Q: What does DFT-r2SCAN give for tetragonal MgCoSn intermetallic (P4/nmm, tetragonal)?
A: The energy above hull is 85 meV/atom, the cohesive energy is 3.28 eV/atom, the states at Fermi level is 0.42 per eV per atom, the unenhanced Sommerfeld coefficient is 2.97 mJ/(mol K²), the density is 6.03 g/cm³ and the formation energy with spin-orbit coupling is -0.045 eV/atom.

Q: What does DFT-r2SCAN give for rhombohedral Ba7Sc(BO3)6 (R-3, rhombohedral)?
A: The energy above hull is 9 meV/atom, the cohesive energy is 6.36 eV/atom, the states at Fermi level is 0.37 per eV per atom, the unenhanced Sommerfeld coefficient is 28.2 mJ/(mol K²) and the density is 4.69 g/cm³.

Task: estimate the DFT-r2SCAN result for tetragonal FePd6Bi intermetallic (P4/mmm, tetragonal).
Answer: energy above hull 13 meV/atom, cohesive energy 4.13 eV/atom, states at Fermi level 0.39 per eV per atom, unenhanced Sommerfeld coefficient 7.28 mJ/(mol K²), density 11.86 g/cm³ and formation energy with spin-orbit coupling -0.161 eV/atom

Task: estimate the r²SCAN+rVV10 result for Ca2LaMgN (P4/mmm).
Answer: energy above hull 71 meV/atom, cohesive energy 3.66 eV/atom, states at Fermi level 0.44 per eV per atom, unenhanced Sommerfeld coefficient 5.15 mJ/(mol K²) and density 3.29 g/cm³

Task: estimate the DFT-r2SCAN result for rhombohedral Sc4Pt2Au intermetallic (R-3m, rhombohedral).
Answer: energy above hull 42 meV/atom, cohesive energy 5.44 eV/atom, states at Fermi level 0.67 per eV per atom, unenhanced Sommerfeld coefficient 11.06 mJ/(mol K²), density 9.10 g/cm³ and formation energy with spin-orbit coupling -1.038 eV/atom

Task: estimate the PET-OMAD-S (machine-learned potential) result for cubic osmium diselenide (OsSe2) (Pa-3, cubic).
Answer: mean linear thermal expansion coefficient at 300 K 7.880 10⁻⁶/K, mean Grüneisen parameter at 300 K 1.708, heat capacity at constant pressure at 300 K 70.32 J/(mol K) and entropy at 298.15 K 88.23 J/(mol K)

Q: What does PBEsol+DMFT give for orthorhombic La3YCo4 intermetallic (Imm2, orthorhombic)?
A: The electronic heat capacity coefficient γ is 76.472 mJ/(mol K²).

Q: What does DFT-r2SCAN give for orthorhombic Nb2PdAu intermetallic (Cmmm, orthorhombic)?
A: The energy above hull is 54 meV/atom, the cohesive energy is 5.33 eV/atom, the states at Fermi level is 0.57 per eV per atom, the unenhanced Sommerfeld coefficient is 5.36 mJ/(mol K²), the density is 12.17 g/cm³ and the formation energy with spin-orbit coupling is -0.254 eV/atom.

Q: What does PBEsol+DMFT give for hexagonal barium titanium arsenide BaTiAs2 (P63/mmc, hexagonal)?
A: The electronic heat capacity coefficient γ is 2.288 mJ/(mol K²).

Q: What does r²SCAN+rVV10 give for amorphous 54.6In2O3-30.6Al2O3-14.8SiO2 (mol%) (remark: a learned potential made the glass)?
A: The vibrational entropy at 300 K is 2.25 k_B per atom and the zero-point energy is 74.0 meV/atom.

Experimentally, Ni3In (P63/mmc) has a Sommerfeld coefficient of 51.6 mJ/(mol K²) (with the phonons' share taken from Ni₃Sn, at a low temperature, from the heat capacity, on a sintered polycrystal).
Q: What does PBEsol+DMFT give for D019 Ni3In?
A: The electronic heat capacity coefficient γ is 24.480 mJ/(mol K²).

Q: What does r²SCAN+rVV10 give for monoclinic Nb2NiSe2S4 (C2/m, monoclinic)?
A: The energy above hull is 48 meV/atom, the cohesive energy is 4.91 eV/atom, the states at Fermi level is 0.20 per eV per atom, the unenhanced Sommerfeld coefficient is 4.23 mJ/(mol K²) and the density is 4.84 g/cm³.

Task: estimate the DFT-r2SCAN result for LaIn3 (Pm-3m).
Answer: isochoric heat capacity (50 K) 59.2 J/(mol K), isochoric heat capacity (100 K) 86.0 J/(mol K), isochoric heat capacity (200 K) 96.0 J/(mol K), isochoric heat capacity (298 K) 98.0 J/(mol K), isochoric heat capacity (600 K) 99.2 J/(mol K) and isochoric heat capacity (1000 K) 99.6 J/(mol K)

Task: estimate the DFT-r2SCAN result for tetragonal calcium magnesium indium nitride Ca2MgInN (P4/mmm, tetragonal).
Answer: energy above hull 125 meV/atom, cohesive energy 3.28 eV/atom, states at Fermi level 0.56 per eV per atom, unenhanced Sommerfeld coefficient 6.65 mJ/(mol K²) and density 3.62 g/cm³

As measured, AgAlS2 (I-42d) has a volume of 20.80 Å³/atom (diffraction).
Q: What does PET-MAD, anharmonic (SCPH), at 300 K, on a structure that the potential relaxed and DFT didn't give for chalcopyrite silver thioaluminate (AgAlS2) (I-42d, tetragonal) (temperature: 300)?
A: The volume at 300 K by SCPH in a learned potential is 21.45 Å³ per atom and the vibrational entropy at 300 K by SCPH in a learned potential is 124.8 J/(mol K).

Task: estimate the DFT-r2SCAN result for the PdGa IMC.
Answer: volume change on forming from the elements -13.5 %, heat of formation -128.0 kJ/mol and energy above competing phases -20 kJ/mol

Q: What does DFT-r2SCAN give for tetragonal YB2C (P42/mbc, tetragonal)?
A: The energy above hull is 0.0 meV/atom, the cohesive energy is 6.64 eV/atom, the states at Fermi level is 0.12 per eV per atom, the unenhanced Sommerfeld coefficient is 1.12 mJ/(mol K²) and the density is 4.72 g/cm³.

Experimentally, S (Fddd) has a heat capacity of 22.4 J/(mol K) (297 K).
Q: What does r²SCAN+rVV10 give for S (P3221)?
A: The isochoric heat capacity (50 K) is 7.4 J/(mol K), the isochoric heat capacity (100 K) is 12.8 J/(mol K), the isochoric heat capacity (200 K) is 19.0 J/(mol K), the isochoric heat capacity (298 K) is 21.7 J/(mol K), the isochoric heat capacity (600 K) is 24.0 J/(mol K) and the isochoric heat capacity (1000 K) is 24.6 J/(mol K).

Task: estimate the DFT-r2SCAN result for cuspidine-type La4Ga2O9.
Answer: isochoric heat capacity (50 K) 63 J/(mol K), isochoric heat capacity (100 K) 153 J/(mol K), isochoric heat capacity (200 K) 258 J/(mol K), isochoric heat capacity (298 K) 306 J/(mol K), isochoric heat capacity (600 K) 354 J/(mol K) and isochoric heat capacity (1000 K) 366 J/(mol K)

Q: What does r²SCAN+U give for trigonal MgFeTeO6 (P312, trigonal)?
A: The isochoric heat capacity (50 K) is 16.2 J/(mol K), the isochoric heat capacity (100 K) is 54.9 J/(mol K), the isochoric heat capacity (200 K) is 123.3 J/(mol K), the isochoric heat capacity (298 K) is 162.9 J/(mol K), the isochoric heat capacity (600 K) is 205.2 J/(mol K) and the isochoric heat capacity (1000 K) is 216.9 J/(mol K).

Q: What does r²SCAN+rVV10 give for trigonal GaGeSe3 (P-31m, trigonal)?
A: The isochoric heat capacity (50 K) is 44.0 J/(mol K), the isochoric heat capacity (100 K) is 84.5 J/(mol K), the isochoric heat capacity (200 K) is 111.0 J/(mol K), the isochoric heat capacity (298 K) is 118.0 J/(mol K), the isochoric heat capacity (600 K) is 123.0 J/(mol K) and the isochoric heat capacity (1000 K) is 124.0 J/(mol K).

Q: What does DFT-r2SCAN give for LaAl3(BO3)4 (R32)?
A: The isochoric heat capacity (50 K) is 22 J/(mol K), the isochoric heat capacity (100 K) is 84 J/(mol K), the isochoric heat capacity (200 K) is 210 J/(mol K), the isochoric heat capacity (298 K) is 294 J/(mol K), the isochoric heat capacity (600 K) is 414 J/(mol K) and the isochoric heat capacity (1000 K) is 464 J/(mol K).

Experiment gives CeTi2O6 (C2/m) a standard entropy of 171.6 J/(mol K) (298.15 K, adiabatic calorimetry).
Q: What does DFT-r2SCAN give for monoclinic cerium titanium oxide CeTi2O6 (C2/c, monoclinic)?
A: The vibrational entropy (50 K) is 9.9 J/(mol K), the vibrational entropy (100 K) is 39.6 J/(mol K), the vibrational entropy (200 K) is 108.9 J/(mol K), the vibrational entropy (298 K) is 170.1 J/(mol K), the vibrational entropy (600 K) is 305.1 J/(mol K) and the vibrational entropy (1000 K) is 414.9 J/(mol K).

Task: estimate the DFT-r2SCAN result for tetragonal RuRhAl2 intermetallic (P4/mmm, tetragonal).
Answer: entropy at 298.15 K 96.08 J/(mol K)